Computed values

[PBEsol] pyrite-type RuSe2 (remark: without LO-TO splitting): highest zone-center phonon = 283 cm-1
[LDA] 1T-SnS2 (remark: without LO-TO splitting): highest zone-center phonon = 334 cm-1 [observed: highest zone-centre phonon 339 cm⁻¹ (single crystal, room-temperature far-infrared reflectivity)]
[MACE-MPA-0 (machine-learned potential)] trigonal TaSiN2 (P3m1, no. 156) (remark: without LO-TO splitting): highest zone-center phonon = 867 cm-1
[PBEsol] PtCd (P4/mmm) (remark: without LO-TO splitting): highest zone-center phonon = 177 cm-1
[PBEsol] antiperovskite Sc3AlC (Pm-3m, no. 221) (remark: without LO-TO splitting): highest zone-center phonon = 461 cm-1
[r2SCAN] monoclinic Al2HfO5 (P2/m, no. 10) (remark: without LO-TO splitting): highest zone-center phonon = 1114 cm-1
[PET-OMAD-S (machine-learned potential)] InGa2AlP4 (P-4m2) (remark: without LO-TO splitting): highest zone-center phonon = 433 cm-1
[LDA] B2 MgLa (Pm-3m, no. 221), -2% uniaxial strain along [001] (remark: without LO-TO splitting): highest zone-center phonon = 209 cm-1
[PBEsol] trigonal RuCu2Al (P-3m1, no. 164) (remark: without LO-TO splitting): highest zone-center phonon = 320 cm-1
[PBEsol] tetragonal BaCu2S2 (I4/mmm, no. 139), -1.5% biaxial strain in the (001) plane (remark: without LO-TO splitting): highest zone-center phonon = 308 cm-1
[EAM (force field)] TiWTaAl (F-43m) (remark: without LO-TO splitting): highest zone-center phonon = 262 cm-1
[PET-OMAD-S (machine-learned potential)] hexagonal close-packed Pd, -2% biaxial strain in the (10-10) plane (remark: without LO-TO splitting): highest zone-center phonon = 238 cm-1
[PBE] delafossite CuInO2 (R-3m, no. 166) (remark: without LO-TO splitting): highest zone-center phonon = 626 cm-1 [observed: highest zone-centre phonon 678 cm⁻¹ (3-layer polytype, powder, Raman)]
[PET-OMAD-S (machine-learned potential)] rock-salt LiBr (Fm-3m, no. 225) (remark: without LO-TO splitting): highest zone-center phonon = 175 cm-1 [observed: LiBr (Fm-3m): highest zone-centre phonon 170 cm⁻¹ (film, far-infrared transmission)]
[PBE] orthorhombic GeSiO4 (Cmmm, no. 65), +1% uniaxial strain along [100] (remark: without LO-TO splitting): highest zone-center phonon = 838 cm-1
[r2SCAN+rVV10] rhombohedral Ba2PtTe (R-3m, no. 166) (remark: without LO-TO splitting): highest zone-center phonon = 119 cm-1
[PBEsol+D3(BJ)] wurtzite CdSe, +3% uniaxial strain along [0001] (remark: without LO-TO splitting): highest zone-center phonon = 189 cm-1
[PBEsol] B1 MgS (remark: without LO-TO splitting): highest zone-center phonon = 243 cm-1 [observed: highest zone-centre phonon 240 cm⁻¹ (infrared spectroscopy)]
[r2SCAN] orthorhombic Na2CuAs (Cmcm, no. 63) (remark: without LO-TO splitting): highest zone-center phonon = 296 cm-1
[r2SCAN+rVV10] WO3 (P4/nmm) (remark: without LO-TO splitting): highest zone-center phonon = 1061 cm-1
[PBEsol] hexagonal TaMoN2 (P-6m2, no. 187) (remark: without LO-TO splitting): highest zone-center phonon = 612 cm-1
[PET-OMAD-S (machine-learned potential)] half-Heusler LiInGe (F-43m) (remark: without LO-TO splitting): highest zone-center phonon = 258 cm-1
[PBEsol] orthorhombic Ca3Al2Si2 (Immm, no. 71) (remark: without LO-TO splitting): highest zone-center phonon = 426 cm-1
[MACE-MPA-0 (machine-learned potential)] tetragonal MoRhCo2 (P4/mmm, no. 123) (remark: without LO-TO splitting): highest zone-center phonon = 218 cm-1